Computed values

Ni2SiO4 (dinickel orthosilicate) (Pnma); r2SCAN+U; volume 10 Å³/atom; vs observed: volume 10.11 Å³/atom (diffraction)
Cu3Au-type TiIr3; CHGNet 0.3.0 (machine-learned potential); volume 15 Å³/atom; vs observed: volume 14.36 Å³/atom (diffraction)
xenotime yttrium(III) phosphate (I41/amd); r2SCAN+rVV10; volume 12 Å³/atom; vs observed: volume 11.87 Å³/atom (diffraction)
BaTeSe (C2); r2SCAN+rVV10; volume 37 Å³/atom
SbAsOS2 (Cmc21); MACE-MPA-0+D3(BJ) (machine-learned potential); volume 20 Å³/atom
NbAl2C3 (R-3m); r2SCAN+rVV10; volume 11 Å³/atom
InTaF8 (C2); r2SCAN+rVV10; volume 14 Å³/atom
Zn3SbTe2 (P3m1); r2SCAN+rVV10; volume 28 Å³/atom
SrCoAs2 (P4/nmm); DFT (r2SCAN); volume 21 Å³/atom
K4H3F (I4/mmm); DFT-PBEsol; volume 21 Å³/atom
CaLa2SbN (P4/mmm); r2SCAN+rVV10; volume 25 Å³/atom
Lu2Zn2O5 (Pca21); DFT (r2SCAN); volume 13 Å³/atom
Cs2ZnGe3Se8 (P212121); r2SCAN-L; volume 32 Å³/atom; vs observed: volume 30.14 Å³/atom (293 K, diffraction)
C8H13NO2 (P21); r2SCAN+rVV10; volume 8 Å³/atom; vs observed: volume 8.90 Å³/atom (193 K, diffraction)
Mo2CrRuN4 (P3m1); DFT (r2SCAN); volume 10 Å³/atom
NbCo2Ir (Cmcm); DFT (r2SCAN); volume 13 Å³/atom